r²SCAN run on BaCoGaN₂ in P2₁/c finished: largest atomic magnetic moment = 1.73 Bohr magnetons, magnetization = 0.30 T, energy of the lowest non-ferromagnetic order relative to the ferromagnetic state = 3 meV per magnetic atom
r²SCAN+U run on CsNa2Mo3O6 in P-3m1 finished: largest atomic magnetic moment = 1.81 Bohr magnetons, magnetization = 0.00 T, energy of the lowest non-ferromagnetic order relative to the ferromagnetic state = -48.9 meV per magnetic atom
r²SCAN run on Sm5Co7BH9 in P4/nmm (remark: 4f moments left out; the magnetic order is undecided) finished: largest atomic magnetic moment = 2.10 Bohr magnetons, magnetization = 0.52 T, spin polarization ratio at the Fermi energy (absolute value) = 46 %, energy of the lowest non-ferromagnetic order relative to the ferromagnetic state = 0.0 meV per magnetic atom
r²SCAN run on Cu₃FeS₄ in I4̄2m finished: largest atomic magnetic moment = 3.27 Bohr magnetons, magnetization = 0.25 T, spin polarization ratio at the Fermi energy (absolute value) = 79 %, energy of the lowest non-ferromagnetic order relative to the ferromagnetic state = 112 meV per magnetic atom
r²SCAN run on Fe2Pt in I41/amd finished: largest atomic magnetic moment = 3.14 Bohr magnetons, magnetization = 1.85 T, spin polarization ratio at the Fermi energy (absolute value) = 60 %, energy of the lowest non-ferromagnetic order relative to the ferromagnetic state = 78 meV per magnetic atom
r²SCAN run on TiCr3Al2 in P-3m1 finished: largest atomic magnetic moment = 3.23 Bohr magnetons, magnetization = 0.13 T, spin polarization ratio at the Fermi energy (absolute value) = 73 %, energy of the lowest non-ferromagnetic order relative to the ferromagnetic state = -126 meV per magnetic atom
r²SCAN run on GdNiZn in P6̄2m (remark: the magnetic order is undecided) finished: largest atomic magnetic moment = 7.09 Bohr magnetons, magnetization = 0.00 T, spin polarization ratio at the Fermi energy (absolute value) = 0.00 %, energy of the lowest non-ferromagnetic order relative to the ferromagnetic state = -3 meV per magnetic atom
HSE run on Ni₂NbO₅ in Pbcn (remark: the magnetic order is undecided) finished: largest atomic magnetic moment = 1.69 Bohr magnetons, magnetization = 0.00 T, energy of the lowest non-ferromagnetic order relative to the ferromagnetic state = -48 meV per magnetic atom
r²SCAN+U+rVV10 run on Ni₃O(OH)₄ in P3̄m1 (remark: the magnetic order is undecided) finished: largest atomic magnetic moment = 1.71 Bohr magnetons, magnetization = 0.00 T, energy of the lowest non-ferromagnetic order relative to the ferromagnetic state = -35 meV per magnetic atom
r²SCAN+U run on CoF₂ (cobalt(II) fluoride) in P4₂/mnm finished: largest atomic magnetic moment = 2.64 Bohr magnetons, magnetization = 0.00 T, energy of the lowest non-ferromagnetic order relative to the ferromagnetic state = -12 meV per magnetic atom; vs lab value: ordered moment = 2.57 μB (rutile, powder, for Co, neutron diffraction)
r²SCAN run on mullite-type BiMn₂O₅ finished: largest atomic magnetic moment = 3.18 Bohr magnetons, magnetization = 0.00 T, energy of the lowest non-ferromagnetic order relative to the ferromagnetic state = -25 meV per magnetic atom
r²SCANh run on Tl3MoNF5 in P1 (remark: the magnetic order is undecided) finished: largest atomic magnetic moment = 0.45 Bohr magnetons, magnetization = 0.06 T, energy of the lowest non-ferromagnetic order relative to the ferromagnetic state = 0.0 meV per magnetic atom